formula	space group	system	theory	remark	result	measured
Ba₂CuO₃	#12	-	r2SCAN+U	-	heat of formation -2.23 eV per atom	-
Ta₂SbAs	#187	-	r2SCAN, intrinsic part, bands filled at 300 K	-	collinear spin Hall conductivity from r2SCAN with spins parallel to the spin current 64 ħ/e S/cm; spin Hall conductivity σSH from the r2SCAN meta-GGA -289 ħ/e S/cm	-
RbLuO₂	#166	Lu(Rb), at the chemical potential limit most favorable to the defect	r2SCAN with HSE06 band edges	-	defect formation energy of the +2 charge state for EF at the valence band edge -3.36 eV; defect formation energy of the 0 charge state for EF at the valence band edge 5.59 eV	-
Nd₄Cu₂O₇	#12	-	DFT-r2SCAN	4f levels left out	E_above_hull 38 meV per atom; volumetric mass density 7.04 g/cm³	-
YbAlO3	Pnma	-	DFT-HSE06	-	theoretical smallest valence-to-conduction band separation at the same k-point 4.60 eV	optical gap = 5.0 eV (295 K, optical absorption edge)
CsPuBr6	R-3m	-	r2SCAN+U	-	average Bader charge of Cs 0.88 e; average Bader charge of Pu 2.06 e; average Bader charge of Br -0.49 e	-
SrNiZrS₃	#63	-	DFT-r2SCAN	-	bulk-to-shear modulus ratio 2.03; longitudinal elastic wave velocity (vl) 5.29 km s⁻¹; transverse elastic wave velocity vt 2.88 km s⁻¹; Debye-averaged speed of sound 3.22 km s⁻¹; Debye temperature TD 356 K; minimal lattice thermal conductivity (k_min) 0.85 W/(m·K)	-
CeAmZr₂O₇	#74	-	DFT-HSE06	-	largest sphere-integrated Am moment magnitude 5.41 μ_B; largest sphere-integrated Ce moment magnitude 0.94 μ_B	-
YIn₃S₆	#11	-	DFT-r2SCAN	without LO-TO splitting	ω_max(Γ) 343 1/cm	-
BaNbVO6	P3	-	DFT-r2SCAN	-	average on-site IFC (Ba) 79 N/m; average on-site IFC (Nb) 556 N/m; average on-site IFC (V) 507 N/m; average on-site IFC (O) 224 N/m	-
Y₂ZrAlN	#123	-	DFT-r2SCAN	-	Y-4d N(EF) per eV per Y atom 0.63; Zr-4d N(EF) per eV per Zr atom 1.14; Al-3p N(EF) per eV per Al atom 0.058; N-2p N(EF) per eV per N atom 0.056	-
Zr₆AlSn	#187	-	DFT-r2SCAN	-	Zr-4d N(EF) per eV per Zr atom 0.63; Al-3p N(EF) per eV per Al atom 0.29; Sn-5s N(EF) per eV per Sn atom 0.031; Sn-5p N(EF) per eV per Sn atom 0.25	-
TiCu2Zn4	Cmmm	-	DFT-r2SCAN	-	total magnetic moment per atom 0.00 μ_B/atom	-
scheelite-type PbMoO₄	-	-	HSE06, corrected for spin-orbit coupling	-	heat of formation -1.72 eV per atom	formation enthalpy = -1052 kJ/mol (solution calorimetry)
K2FeF4	I4/mmm	-	r2SCAN+U and HSE06	-	wavenumber ν̃ of the most intense IR line 425 1/cm; IR intensity of the most intense mode 364 km/mol; IR intensity summed over all modes 1292 km/mol; ωLO,max 484 1/cm	-
Gd4Co3Ga16	P4/mmm	-	DFT-r2SCAN	-	ρλ product along the least favorable axis 103 ×10⁻¹⁶ Ω m²	-
Ag2In2Se3S	C2	-	r2SCAN+rVV10	-	total magnetic moment per atom 0.00 μ_B/atom	-
CsMn(CN)₃	#225	at T = 300 K	DFT-r2SCAN	-	cubic force at classical thermal amplitudes (% of harmonic) 15	-
Ni5Al4Si	P4/mmm	-	SevenNet-0 (machine-learned potential)	-	lowest Γ-point phonon frequency excluding acoustic modes (imaginary reported as negative) 72.65 1/cm	-
Ba2PtO3	Immm	(001) surface, ending in O over Ba	DFT-r2SCAN	-	direction-averaged surface stress (tensile positive) 2.2 N/m	-
CsHg₃Br₇	#12	-	r2SCAN+rVV10	-	volume 32.4 Å3/atom	-
NiSc₂Se₅	#187	-	r2SCAN+rVV10	-	heat of formation -1.22 eV per atom	-
AgPb₂Br₅	#15	-	r2SCAN+rVV10	-	volume 28.9 Å3/atom	volume = 29.22 Å³/atom (diffraction)
Na₅(CN₂)₃	#229	-	DFT-HSE06	-	theoretical VBM–CBM gap 0.00 eV	-
Sr₂MgSb₂	#36	V(Sr), 4a site at x = 0, y = 0.03, z = 0, growth conditions giving the lowest defect formation energy	r2SCAN+rVV10 with HSE06 band edges	-	ΔHf (EF = E_VBM + Eg/2) 1.58 eV	-
Pd₂AgZn₉	#123	-	DFT-r2SCAN	-	abs. cross section per particle volume (small sphere in water, 400–700 nm) 18 μm²/μm³; abs. cross section per particle volume (small sphere in water, 700–1350 nm) 2.6 μm²/μm³	-
La2CoSi	P21/m	double counting: fixed, bands: r2scan, kelvin: 600	r2SCAN+DMFT at 600 K with a fixed double counting	-	magnetic-ion share of the DMFT DOS at the gap edge where that share is smaller (0 if gapless or if a wide band sets the gap) 0.00 %	-
La₄IrPtSe₂	#10	-	r2SCAN+rVV10	-	imaginary part of the interband dielectric function at 3 eV 9.8; imaginary part of the interband dielectric function at 5 eV 8.4	-
Nb₂PdS₆	#12	electrons	HSE06 + spin-orbit coupling	-	Seebeck coefficient (1e+18 cm⁻³ doping, 900 K) 1 μV K⁻¹; Seebeck coefficient (1e+19 cm⁻³ doping, 900 K) -3 μV K⁻¹; Seebeck coefficient (1e+20 cm⁻³ doping, 900 K) -43 μV K⁻¹; Seebeck coefficient (1e+21 cm⁻³ doping, 900 K) -81 μV K⁻¹	-
Ca₅P₃	#62	-	r2SCAN+rVV10	-	mean Ca Bader volume 15.2 Å³; mean P Bader volume 39.2 Å³	-
δ-Er₂S₃	#11	-	DFT-r2SCAN	-	average Bader charge of Er 1.99 e; average Bader charge of S -1.32 e	-
NiRh2Ir	I4/mmm	-	DFT-r2SCAN	-	ρλ product along the least favorable axis 11.7 ×10⁻¹⁶ Ω m²	-